Calculated properties

According to DFT (PBEsol), the (112̄0) CdPbSSe surface (No. 160) (thickness t = 8.3 Å) has a surface ionization potential of 5.3 eV.
According to r2SCAN meta-GGA, BaO₆SrTcTi (No. 216) has a saturation magnetisation μ_0M_s of 0.00 T and an energy of the lowest non-ferromagnetic order relative to the ferromagnetic state of -115.2 meV per magnetic atom.
According to r2SCAN meta-GGA, N₅Ti₄Zr₄ (No. 115) has a formation energy from the elements of -1.5 eV per atom.
According to r²SCAN, harmonic, HfTcSb (Pnma) (element: Sb) has a one-dimensional root-mean-square displacement of antimony at 298 K from r2SCAN of 0.073 Å.
At the r²SCAN+U level, CrGeO₄ (No. 88) shows a density of 5.56 g/cm³.
At the DFT (PBE) level, SiSn (No. 119) shows a unit-cell parameter a of 5.359 Å, a unit-cell parameter c of 3.043 Å, a density of 5.579 g/cm³, an average distance from each atom to its closest neighbor of 2.785 Å and a min. internuclear distance of 2.785 Å.
According to PW91, SiWZr (No. 46) (remark: doubtful: it includes the strain energy of another functional's geometry) has a formation energy from the elements of -0.4 eV per atom.
At the r2SCAN meta-GGA level, C₄FeLu₂ (No. 72) shows a formation energy from the elements of -0.3 eV per atom.
At the r²SCAN+rVV10 with independent particles and HSE06's gap, where absorption reaches 1 per μm level, chalcopyrite CuGaTe2 (I-42d) shows an E(α = 1 μm⁻¹) of 1.45 eV.
According to r2SCAN meta-GGA, Pt2BeGa2Si (R3m) has a calculated energy band gap of 0.0 eV.
At the r²SCAN+rVV10 level, BaNa₄Te₂ (No. 11) shows a mean atomic volume of 37 Å³/atom.
According to r2SCAN meta-GGA, AcBiO2Se (Amm2) has a density of 8.35 g/cm³, a ΔE vs. competing phases of 37 meV per atom and an atomisation energy per atom of 4.98 eV per atom.
At the HSE06+D3 level, As₄FKO₆ (No. 12) shows a calculated energy band gap of 4.4 eV.
At the DFT (PBE) level, bcc tantalum (under 12 GPa pressure) shows a calculated energy band gap of 0.0 eV. Measurements on Ta (Im-3m) at ambient pressure find a band gap of 0 eV (a metal, no gap).
According to r2SCAN meta-GGA, LaHCl (P4/nmm) has a formation energy from the elements of -1.5 eV per atom.
According to r²SCAN, at 0 K, by one route, KTbGeS4 (P21) has a spontaneous polarization of 10.9 μC/cm².
According to r2SCAN meta-GGA, NTlZr₃ (No. 221) has a formation energy from the elements of -0.8 eV per atom.
According to r2SCAN meta-GGA, As₂BeK₄ (No. 166) has a magnetization M of 0.0 Bohr magnetons per atom.
According to r2SCAN meta-GGA, Nb₆SiTe (No. 200) has a magnetization M of 0.0 Bohr magnetons per atom.
According to r2SCAN meta-GGA, Hf₂S₃Zr₂ (No. 164) has a magnetization M of 0.0 Bohr magnetons per atom.
At the r2SCAN meta-GGA level, Ba₂Cu₂O₅ (No. 47) shows a density of 6.29 g/cm³, an atomisation energy per atom of 4.57 eV per atom and a DOS at EF of 0.432 per eV per atom.
At the DFT (PBE) level, Mg₄Sb₂Te (No. 227) shows a density of 3.52 g/cm³ and an atomisation energy per atom of 2.42 eV per atom.
At the r²SCAN+rVV10 level, lanthanum oxybromide (No. 129) shows a mean atomic volume of 21 Å³/atom. Measurements on it find a volume of 21.31 Å³/atom (diffraction).
At the r²SCAN+U level, vanadium dioxide(R) shows a largest atom-resolved magnetic moment of 0.85 μB, a saturation magnetisation μ_0M_s of 0.40 T and an energy of the lowest non-ferromagnetic order relative to the ferromagnetic state of 6.2 meV per magnetic atom.